| Compound | Space group | Case | Functional | Remark | Result | expt. |
|---|---|---|---|---|---|---|
| Sc$_2$Se$_3$ (scandium sesquiselenide) | Immm | at 600 K | r2SCAN | - | median mean free path of heat-carrying phonons 16 nm; median v$_g$ of heat-carrying phonons 2.5 km s⁻¹; median lifetime of the phonons responsible for heat conduction 6.2 ps | - |
| RhTaO$_4$ | Cmmm | - | r2SCAN | - | C11 531 GPa; C12 32.2 GPa; C13 197 GPa; C22 477 GPa; C23 158 GPa; C33 543 GPa | - |
| Nb$_3$Mo$_2$Cu | P4/mmm | - | HSE06 | - | average volume per atom 16.0 Å³/atom | - |
| chalcopyrite magnesium silicon arsenide | - | +1.6% biaxial strain in the (100) plane, other dimensions held | PBEsol | - | calculated bandgap energy 1.15 eV | unstrained MgSiAs2 (I-42d): band gap = 1.83 eV |
| Ca$_2$NCl (calcium nitride chloride) | P6$_3$/mmc | - | r2SCAN | without LO-TO splitting | highest Γ-point phonon frequency 521 cm-1 | - |
| Ti5Sn3Si | P63/mcm | - | r2SCAN | metallic, and in good metals electrons carry most of the heat | Pugh's ductility index (B/G) 1.45; longitudinal acoustic velocity 6.01 km s⁻¹; transverse elastic wave velocity v$_t$ 3.60 km s⁻¹; average sound velocity 3.99 km s⁻¹; Debye temp. 454 K; amorphous limit of the lattice thermal conductivity 1.1 W/mK | - |
| cubic boron monoarsenide | - | - | HSE06+D3 | - | magnetic moment 0.00 μ_B/atom | - |
| Pb$_2$Sn$_2$HgS$_5$ | Cm | +1.5% biaxial strain in the (010) plane | RS-DDH+SOC | - | calculated E$_g$^dir 0.826 eV | - |